First-principles data

According to r²SCAN, C15 HfMo$_{2}$ has an E_above_hull of 0.0 meV atom⁻¹, a crystal binding energy relative to isolated atoms of 6.04 eV per atom, a D(E$_{F}$) of 0.47 per eV per atom, a bare linear specific-heat coefficient γ$_{b}$ of 3.36 mJ/(mol K²), a ρ$_{calc}$ of 11.43 g/cm^3 and a heat of formation with spin-orbit effects included of -0.168 eV per atom. When it is measured, the formation enthalpy is -19.2 kJ/mol (powder, high-temperature direct synthesis calorimetry). When HfMo2 (phase not stated) is measured, the density is 11.5 g/cm³ (approximate).